Simulation summary

In the lab, unstrained NbSe2 (P63/mmc) shows a band gap of 0 eV (a metal, no gap). We ran r2SCAN-L on 3R-niobium diselenide (uniaxially strained by -1.5% along [11$\bar{2}$0], zero transverse strain) and found that its calculated band gap is 0.0 eV.
When BiCaLaO$_{6}$Sr (space group #7) is calculated with DFT-HSE06, the calculated band gap is 3.9 eV.
We ran DFT-HSE06 on ordered W$_{0.75}$Mo$_{0.25}$ (space group #25) and found that its calculated band gap is 0.0 eV.
When TaOsP (space group Pnma) is calculated with LAK, the calculated band gap is 0.0 eV.